DFT results

formula  symmetry  system  method  remark  volume [Å³ per atom]  expt.
α-Ge3N4  -  uniaxial strain ∥ [11-20]: -1.2%  MACE-MPA-0+D3(BJ) (machine-learned potential)  -  12.5  -
Na2AuCoO4  Cm  -0.75% biaxial strain in the (100) plane  CHGNet 0.3.0+D3(BJ) (machine-learned potential)  doubtful: it relaxed to a cell whose proportions differ from the given one's by over 8%  13.2  -
LaFCl2  P6_3/mmc, hexagonal  -0.8% (0001) biaxial strain  r²SCAN+D3(BJ)  -  23.6  -
NaI·2H2O  P-1  -  r²SCAN+rVV10  -  14.8  volume 15.19 Å³/atom (100 K, diffraction)
Sc2ZnAl  P4/mmm, tetragonal  +3% (110) biaxial strain  r²SCAN+D3(BJ)  -  19.4  -
LiSiGeAs3  Cc  -  DFT-PBEsol  -  22.1  -
ScCoPtSn  F-43m, cubic  -  DFT-r2SCAN  -  16.6  -
RbBaUSe4  I4mm, tetragonal  -  r²SCAN+rVV10  -  34.5  -
RbN3  R-3m, rhombohedral  -  PBEsol+D3(BJ)  -  22.0  -
K3La3US8  R-3m, rhombohedral  -  r²SCAN+rVV10  -  30.1  -
VCr3Ru4Pt3Be3  Pmm2, orthorhombic  -  DFT-r2SCAN  -  12.4  -
Lu5Sn3O  I4/mcm, tetragonal  -  DFT-r2SCAN  -  23.8  -
Al0.254Pd0.746  Fm-3m, cubic  random mixed crystal  DFT-r2SCAN  -  14.7  -
Ba3Cu6Ga5  Immm, orthorhombic  -  DFT-r2SCAN  -  20.6  -
A-type La2O3  -  -  PBEsol+D3(BJ)  -  15.5  La2O3 (Ia-3): volume 18.62 Å³/atom (diffraction)
Nb2Co3Pt2  C2/m, monoclinic  -  DFT-r2SCAN  -  13.9  -